First-principles data

Within r2SCAN+U, CrTi₂(PO₄)₃ (C2/c) is found to have a hull distance of 40 meV per atom and a mass density of 3.22 g/cm3.
As measured, Bi2ZnB2O7 (Pba2) has a density of 7.036 g/cm³ (orthorhombic, single crystal). Within DFT-r2SCAN, Bi2ZnB2O7 (Pba2) is found to have a hull distance of 0.0 meV per atom, a cohesive energy Ec of 5.13 eV atom⁻¹, a mass density of 7.01 g/cm3 and a ΔHf (incl. SOC) of -1.858 eV atom⁻¹.
In the lab, TlAgTe (Pnma) shows a formation enthalpy of -64 kJ/mol, or -0.22 eV per atom (at 298 K, by electromotive force measurements). TlAgTe (Pnma) was studied in r2SCAN+rVV10, where its hull distance equals 0.0 meV per atom, its cohesive energy Ec equals 2.92 eV atom⁻¹, its mass density equals 8.79 g/cm3 and its ΔHf (incl. SOC) equals -0.198 eV atom⁻¹.
CsCuF3 (I4/mcm) was studied in DFT-r2SCAN, where its hull distance equals 0.0 meV per atom, its cohesive energy Ec equals 3.80 eV atom⁻¹ and its mass density equals 5.15 g/cm3.
Ag₂PuI₆ (R3) was studied in r2SCAN+rVV10, where its hull distance equals 19 meV per atom, its cohesive energy Ec equals 2.81 eV atom⁻¹, its mass density equals 6.28 g/cm3 and its ΔHf (incl. SOC) equals -0.729 eV atom⁻¹.
Within r2SCAN+rVV10, Rb2KCd2Cl7 (I4/mmm) is found to have a hull distance of 34 meV per atom, a cohesive energy Ec of 3.08 eV atom⁻¹ and a mass density of 3.24 g/cm3.
Within DFT-r2SCAN, Co₃MnSe₄ (P4̄3m) is found to have a hull distance of 66 meV per atom, a cohesive energy Ec of 3.84 eV atom⁻¹ and a mass density of 5.30 g/cm3.
K₂H₂P₂O₆·H₂O (P2₁/c) was studied in DFT-r2SCAN, where its hull distance equals 52 meV per atom, its cohesive energy Ec equals 4.33 eV atom⁻¹ and its mass density equals 2.16 g/cm3.
Li₄Cu₃CrO₈ (R3̄m) was studied in DFT-r2SCAN, where its hull distance equals 53 meV per atom, its cohesive energy Ec equals 4.33 eV atom⁻¹ and its mass density equals 4.82 g/cm3.
Rb₃CeSc₃Se₈ (R3̄m) was studied in r2SCAN+rVV10, where its hull distance equals 16 meV per atom, its cohesive energy Ec equals 4.60 eV atom⁻¹ and its mass density equals 4.38 g/cm3.
ordered CdTe₀.₅S₀.₅ (I4̄2d) was studied in r2SCAN+rVV10, where its hull distance equals 19 meV per atom, its cohesive energy Ec equals 2.69 eV atom⁻¹, its mass density equals 5.42 g/cm3 and its ΔHf (incl. SOC) equals -0.627 eV atom⁻¹.
KPb2YI8 (P2/m) was studied in r2SCAN+rVV10, where its hull distance equals 55 meV per atom, its cohesive energy Ec equals 3.06 eV atom⁻¹, its mass density equals 4.92 g/cm3 and its ΔHf (incl. SOC) equals -1.086 eV atom⁻¹.